First-principles data

Q: What does r2SCAN give for AgCu2S2O10 in No. 12 (under uniaxial strain of -2% in the [010] direction)?
A: The volume is 11.9 Å3/atom.

Task: estimate the PBEsol result for In3AlAs2Sb2 in No. 115.
Answer: volume 29.6 Å3/atom

Q: What does r2SCAN give for NaPuAsO in P4/nmm?
A: The volume is 18.9 Å3/atom.

Task: estimate the r2SCAN result for GaAlBiSb in No. 9.
Answer: volume 30.6 Å3/atom

Q: What does r2SCAN give for PtZnAl2 in No. 63?
A: The volume is 15.6 Å3/atom.

Task: estimate the r2SCAN result for hcp Hf in P63/mmc.
Answer: volume 22.4 Å3/atom
In experiments on it, the volume is 22.38 Å³/atom (diffraction).

Q: What does SevenNet-l3i5 (machine-learned potential) give for NbSiC2 in No. 186?
A: The volume is 12.4 Å3/atom.

Q: What does r2SCAN give for Ba3Ir2Ga3 in No. 63?
A: The volume is 27.0 Å3/atom.

Q: What does r2SCAN+rVV10 give for InBN2 in No. 115 (under biaxial strain of +0.75% in the (110) plane)?
A: The volume is 10.0 Å3/atom.

Task: estimate the r2SCAN+rVV10 result for CdZnTeSe in R3m.
Answer: volume 28.2 Å3/atom

Task: estimate the r2SCAN result for Nb10Si7 in No. 162.
Answer: volume 16.0 Å3/atom

Task: estimate the r2SCAN result for SrAg3Al2 in No. 62.
Answer: volume 21.5 Å3/atom